compound & symmetry & system & theory & remark & result & observed \\
\hline
Sr2AlVO6 & Fm-3m & on the lattice of Sr2AlTaO6 & HSE06 & - & ⟨d$_{NN}$⟩ 2.085 Å; average nearest-neighbor distance at the 6-coordinate V site 1.909 Å & - \\
Ca4ZnSe5 & R-3m & - & MACE-MPA-0 (machine-learned potential) & - & lowest Γ-point phonon frequency excluding acoustic modes (imaginary reported as negative) -29.07 1/cm & - \\
La2Pd5Ga & I4mm & - & r2SCAN & - & minimum palladium–gallium bond distance d$_{min}$ 2.47 Å; minimum lanthanum–palladium bond distance d$_{min}$ 3.03 Å & - \\
monoclinic C$_{4}$H$_{4}$N$_{8}$ & P2$_{1}$/c & - & r2SCAN+D3(BJ) & doubtful & orientationally averaged effective hole mass (harmonic average) 3.195 m0 & - \\
orthorhombic La$_{3}$ZnIn & Cmcm & - & r2SCAN & - & magnetic moment 0.26 μ_B/atom & - \\
cubic Hf$_{6}$PtSn & Pm$\bar{3}$ & - & r2SCAN & - & modulus of rigidity (G) 55.3 GPa; Young's modulus 145 GPa; Poisson's ratio 0.31; density ρ 14 g/cm³; modulus of hydrostatic compression 129 GPa; universal anisotropy index (5G_V/G$_{R}$ + K$_{V}$/K$_{R}$ − 6) 0.81 & - \\
HfMn4Al8 & I4/mmm & - & r2SCAN & - & atomic volume 14.8 Å^3/atom & - \\
epsilon-Cu$_{3}$Sn & Pmmn & - & BEEF-vdW & - & atomic volume 15.0 Å^3/atom & volume 14.05 Å³/atom (diffraction) \\
rhombohedral magnesium cyanamide & R$\bar{3}$m & - & HSE06 & - & calculated E$_{g}$^dir 5.920 eV & - \\
MgZn2F6 & P42/mnm & (110) surface, ending in 3 F over Mg2Zn4F6 & r2SCAN & - & F surface-atom displacement along the outward normal, referenced to the slab center -0.01 Å & - \\
tetragonal SrPdBi$_{2}$ & P4/nmm & - & r2SCAN+rVV10 & - & V$_{zz}$ at the Sr nucleus -1.78 ×10²¹ V/m²; EFG asymmetry (Sr) 0.00; Sr quadrupolar coupling magnitude 13.1 MHz; frequency of the uppermost Sr NQR line 2.18 MHz; V$_{zz}$ at the Pd nucleus 2.99 ×10²¹ V/m²; EFG asymmetry (Pd) 0.00 & - \\
mullite-type Bi$_{2}$Al$_{4}$O$_{9}$ & - & vacancy on the O sublattice (V$_\text{O}$), 4g site at (0.14, 0.07, 0) & r2SCAN with HSE06 band edges & further charges may be stable & spectral width of the emission at room temperature (h⁺ capture, initial q = +1) 0.64 eV & - \\
SnSi6C & P3m1 & - & GFN1-xTB (tight binding) & - & lowest Γ-point phonon frequency excluding acoustic modes (imaginary reported as negative) -35.66 1/cm & - \\
monoclinic NpHfN$_{2}$Te & P2$_{1}$/m & - & r2SCAN & - & number of electrons in occupied 2p states per N atom 3.9; normalized first moment of the occupied N 2p projected density of states about the VBM -3.63 eV; number of electrons in occupied 5s states per Te atom 1.7; normalized first moment of the occupied Te 5s projected density of states about the VBM -10.94 eV; number of electrons in occupied 5p states per Te atom 4.5; normalized first moment of the occupied Te 5p projected density of states about the VBM -2.45 eV & - \\
A15 Ti$_{3}$Ir & - & one iridium and one titanium atom with their lattice sites swapped, charge: 0 & r2SCAN & - & close anti-site pair energy 1.27 eV & - \\
C8H10N2O3 & Cc & - & rVV10 & - & lowest Γ-point phonon frequency excluding acoustic modes (imaginary reported as negative) 46.08 1/cm & - \\
Y4Ni3Ge & Pmm2 & - & r2SCAN & - & single-crystal elastic constant C44 30.5 GPa; single-crystal elastic constant C55 21.5 GPa; single-crystal elastic constant C66 40.1 GPa & - \\
tetragonal MnCoSn$_{4}$ & I422 & - & r2SCAN & - & Fermi-level density of states 0.26 per eV per atom & - \\
tetragonal Ba$_{2}$Ca$_{2}$P$_{2}$Se & I4/mmm & - & r2SCAN with spin–orbit coupling & The undoped crystal's own electrons and holes change the coefficient by 10 μV/K or more up to 10¹⁸ per cm³ at 600 K and up to 10¹⁹ at 900 K, and the second set's often at heavier doping and lower temperature too. Those values, of which some even have their sign reversed, hang on the gap, and on giving electrons and holes the same relaxation time. r2SCAN usually makes a gap too narrow. HSE06 gives these bands a gap of 1.00 eV & thermopower S (undoped, T = 600 K) -182 uV/K; thermopower S (undoped, T = 900 K) -167 uV/K & - \\
orthorhombic MnSc$_{2}$NpO$_{8}$ & Cmmm & - & r2SCAN+U & - & mean Bader atomic volume of manganese 6.9 Å3; mean Bader atomic volume of scandium 8.4 Å3; mean Bader atomic volume of neptunium 14.0 Å3; mean Bader atomic volume of oxygen 13.0 Å3 & - \\
zircon-type hafnium silicate & - & Si–Si complex (Si$_\text{Hf}$–Si$_\text{Hf}$) & r2SCAN & some electrons of Si_Hf–Si_Hf(-4) may be the host's own; Si_Hf–Si_Hf(-4) may not be converged & metastable (4-/3-) charge transition level above the VBM 5.31 eV & - \\
tetragonal CaMgSi$_{2}$N$_{4}$ & I$\bar{4}$ & - & r2SCAN+D4 & - & lowest Γ-point phonon frequency excluding acoustic modes (imaginary reported as negative) 202.4 1/cm; mean electronic dielectric constant ε$_{∞}$ 4.483; directionally averaged long-wavelength refractive index 2.117; double refraction (n$_{e}$ − n$_{o}$) 0.023 & - \\
orthorhombic CaLaGaO$_{4}$ & Pnma & - & r2SCAN & - & electron polaron coupling constant α 2.13; e⁻ polaron binding energy 137 meV; m*$_{pol}$ (electron) 0.73 m0; averaged LO-phonon energy E$_{LO}$ 63 meV & - \\
monoclinic ordered Ba$_{0.5}$Sr$_{0.5}$As & Cm & - & r2SCAN+rVV10 & - & atomic volume 30.9 Å^3/atom & - \\
orthorhombic TlMnP$_{3}$O$_{9}$ & Pnma & - & HSE06 & - & calculated VBM–CBM gap 5.25 eV & - \\
orthorhombic ZrSe$_{5}$ & Cmcm & - & HSE06 with spin–orbit coupling & - & Seebeck coefficient S (undoped, DOS scattering, 300 K) 16 uV/K; Seebeck coefficient S (undoped, DOS scattering, 600 K) 33 uV/K; Seebeck coefficient S (undoped, DOS scattering, 900 K) 37 uV/K & - \\
SrCaCdO2Cl2 & Cm & - & r2SCAN & - & energy above the convex hull 77 meV atom⁻¹; E$_{coh}$ 4.32 eV/atom; density ρ 3.91 g/cm³ & - \\
orthorhombic Mg$_{6}$PtCu$_{5}$ & Cmmm & - & r2SCAN & - & DOS at the Fermi level (SOC included) 0.30 per eV per atom; cohesive energy with SOC 3.11 eV/atom & - \\
orthorhombic GeIrSe(010) surface & Pca2$_{1}$ & - & r2SCAN+rVV10 & - & E$_{surf}$ 0.61 J/m^2 & - \\
orthorhombic CaIrSn$_{2}$ & Cmcm & shear strain of +4.5% between the [010] and [001] directions & PET-OMat-S (machine-learned potential) & - & strain energy 4.408 meV atom⁻¹; shear stress σ$_{s}$ 1.332 GPa & - \\
Mn4SbSe8 & R-3m & - & r2SCAN with spin–orbit coupling & - & magnetocrystalline anisotropy coefficient -0.069 MJ/m³; magneto-crystalline anisotropy energy E$_{MCA}$ -0.033 meV per magnetic atom; net spin magnetization 0.56 T & - \\
Sr5In2As6 & Pbam & - & r2SCAN+rVV10 & - & bulk modulus 48 GPa & - \\